First-principles data

Au4GaGe in P4/mmm, No. 123 by DFT-r2SCAN => number of electrons in occupied 5d states per Au atom 9.6, occupied Au 5d band centre relative to E_F -4.75 eV, number of electrons in occupied 4s states per Ga atom 1.3, occupied Ga 4s band centre relative to E_F -7.38 eV, number of electrons in occupied 4p states per Ga atom 2.5, occupied Ga 4p band centre relative to E_F -4.04 eV
ordered In0.5Ga1.5O3 in Cm, No. 8 by DFT-HSE06 => calculated smallest direct band-gap energy E_g,dir 3.62 eV, calculated density 5.93 g/cm^3, energy above the convex hull of competing phases 94 meV atom⁻¹ [measured: In0.5Ga1.5O3 (alloy, monoclinic beta-Ga2O3 type (dominant), C2/m): band gap = 4.55 eV (film)]
Na2BiCrF8 in Cmmm, No. 65 by r2SCAN+U => electron effective mass 2.30 m_e
La2MgNiO6 in R-3, Al on Mg's site, in the growth that favours it most by r2SCAN with HSE06 band edges (remark: further charges may be stable) => defect formation energy of the +1 charge state for E_F at the valence band edge -1.14 eV, defect formation energy of the 0 charge state for E_F at the valence band edge 0.94 eV
AgCuF3 in C2/m, No. 12 by DFT-HSE06 => calculated band gap 3.18 eV
Ba2CaS3 in P-3m1, No. 164 by r2SCAN+rVV10 => ΔE_hull 46 meV atom⁻¹, atomisation energy per atom 5.06 eV atom⁻¹, calculated density 3.90 g/cm^3
MgPd2In in P4/mmm, No. 123 by DFT-r2SCAN => distance between the nearest magnesium and palladium atoms 2.78 Å, distance between the nearest palladium and indium atoms 2.80 Å
Cr4RuRh in F-43m, 99Ru Mössbauer spectrum by DFT-r2SCAN => Ru isomer shift δ (vs. Ru metal) -0.09 mm/s, Ru quadrupole coupling constant 0.00 mm/s, EFG V_zz (Ru) -0.011 ×10²¹ V/m², asymmetry parameter of the electric field gradient at Ru 0.00